DFT results

compound, space group, system, expt., functional, remark, result
CsNaTiO3, Cmcm, "interstitial H, in the growth that favours it most", -, r2SCAN with HSE06 band edges, -, "formation energy (charge +1, Fermi level at VBM) -1.58 eV; formation energy (charge 0, Fermi level at VBM) 2.32 eV; formation energy (charge -1, Fermi level at VBM) 6.49 eV"
bcc Mo (111)/trigonal SrGeTeO6 (11-22) interface, -, -, -, r2SCAN+rVV10 with HSE06 band edges, this method failed a lab check: a barrier's change between two metals on one substrate, Schottky barrier height for electrons 0.84 eV; Schottky barrier height for holes 4.41 eV
GaAl2PAs2, P3m1, at 2 GPa, -, r2SCAN, -, relative volume change -2.335 %
Hf2Ni3CuAl2, P3m1, -, -, r2SCAN, -, V/N 14.4 A^3/atom
cubic NbCo4Au, "F-43m, #216", -, -, r2SCAN, -, Nb 4d partial density of states at the Fermi level per eV per Nb atom 0.42; Co 3d partial density of states at the Fermi level per eV per Co atom 1.23; Au 5d partial density of states at the Fermi level per eV per Au atom 0.12
monoclinic Sc6O5N, "C2/m, #12", -, -, r2SCAN, -, mean net atomic charge of Sc from Bader analysis 1.66 e; mean net atomic charge of O from Bader analysis -1.57 e; mean net atomic charge of N from Bader analysis -2.11 e
orthorhombic Y3Ir4Sn4, "Immm, #71", -, -, r2SCAN, -, crystal density 10.5 g/cm³
monoclinic YMn2BC, "Cm, #8", -, -, r2SCAN, -, average Bader volume per Y atom 12.9 Å³; average Bader volume per Mn atom 11.4 Å³; average Bader volume per B atom 12.6 Å³; average Bader volume per C atom 13.1 Å³
orthorhombic Cs2KScBi2, "Ibam, #72", -, -, r2SCAN+rVV10, -, energy above the convex hull 0.0 meV atom⁻¹; crystal binding energy relative to isolated atoms 2.67 eV per atom; crystal density 4.83 g/cm³; E_form (SOC) -0.693 eV per atom
triclinic Sm3CBr5, "P-1, #2", -, -, r2SCAN+rVV10, 4f levels left out, energy above the convex hull 0.0 meV atom⁻¹; crystal density 5.50 g/cm³
hexagonal Laves phase LuOs2, -, -, -, r2SCAN, -, width of the hyperbolic frequency range 0.00 eV; average interband dielectric loss factor ε″ over the 800–2500 nm band 49
rhombohedral ordered In0.8Ga0.2As (11-20) surface, "R3m, #160", t_film = 6.4 Å, "In0.8Ga0.2As (alloy, zinc blende, F-43m): band gap 0.55 eV (film, 77 K, photoluminescence)", HSE06, -, calculated band gap E_g 1.01 eV
rhombohedral PbY4Ti3O14, "R-3m, #166", -, -, r2SCAN, -, net magnetic moment μ 0.00 μB/atom
MnPd2Au5, Pbam, -, -, r2SCAN with spin–orbit coupling, -, magnetic anisotropy constant K 0.69 MJ/m³; magnetocrystalline anisotropy energy 0.57 meV per magnetic atom
rhombohedral ZnAlAsS, "R3m, #160", temperature: 600 K, -, r2SCAN, -, a-axis phonon thermal conductivity κ_ph 7.7 W m⁻¹ K⁻¹; phonon thermal conductivity along b 7.7 W m⁻¹ K⁻¹; LTC along the c-axis 7.6 W m⁻¹ K⁻¹
rhombohedral Hf2Zr2N3, "R3m, #160", uniaxial strain ε = +0.8% along [0001], -, PET-MAD-S 1.6 (machine-learned potential), -, strain energy 0.774 meV atom⁻¹; uniaxial stress σ (positive in tension) 2.340 GPa
half-Heusler ScAuSn, -, electron transport, -, r2SCAN with spin–orbit coupling, "The undoped crystal's own electrons and holes change the coefficient by 10 μV/K or more up to 10¹⁹ per cm³ at 300 K, up to 10²⁰ at 600 K and up to 10²⁰ at 900 K, and the second set's often at heavier doping and lower temperature too. Those values hang on the gap, and on giving electrons and holes the same relaxation time. r2SCAN usually makes a gap too narrow. HSE06 gives these bands a gap of 0.17 eV", thermopower S with 1e+18 carriers/cm³ at 600 K -29 μV/K; thermopower S with 1e+19 carriers/cm³ at 600 K -56 μV/K; thermopower S with 1e+20 carriers/cm³ at 600 K -182 μV/K; thermopower S with 1e+21 carriers/cm³ at 600 K -86 μV/K
hexagonal LuPtP, "P-6m2, #187", -, -, r2SCAN, -, Lu 5d partial density of states at the Fermi level per eV per Lu atom 0.46; Lu 4f partial density of states at the Fermi level per eV per Lu atom 0.002; Pt 5d partial density of states at the Fermi level per eV per Pt atom 0.18; P 3p partial density of states at the Fermi level per eV per P atom 0.19
monoclinic LiCu3Ru2O6, "C2/m, #12", -, -, r2SCAN with spin–orbit coupling, -, magnetic anisotropy constant K 0.28 MJ/m³; magnetocrystalline anisotropy energy 0.12 meV per magnetic atom
trigonal Np2ONS, "P3m1, #156", -, -, r2SCAN shifted to the HSE06 gap, -, static refractive index n(0) 3.46; optical dielectric constant 11.9; n(589 nm) 2.76; optical birefringence (λ → ∞) 0.242; double refraction for 589 nm light 0.717; optical absorption edge at 1 μm⁻¹ (direct transitions only) 1.25 eV
tetragonal Y2MgRh4P3, "P-4m2, #115", -, -, r2SCAN, -, V/N 16.4 A^3/atom
orthorhombic Li2VO2(PO4), "Pna21, #33", -, -, r2SCAN, signs depend on the cell's orientation, r42^el 1.17 pm/V; r23^el 1.19 pm/V; r13^el -0.86 pm/V; r51^el -0.79 pm/V; r33^el -0.11 pm/V
ZrWCr, Imma, -, -, r2SCAN, -, Zr 4d partial density of states at the Fermi level per eV per Zr atom 0.41; W 5d partial density of states at the Fermi level per eV per W atom 0.36; Cr 3d partial density of states at the Fermi level per eV per Cr atom 0.58
triclinic PbCu4(AsO4)3, "P-1, #2", -, -, r2SCAN+U, -, NN As–O separation 1.68 angstrom; NN Cu–O separation 1.91 angstrom; NN Pb–O separation 2.50 angstrom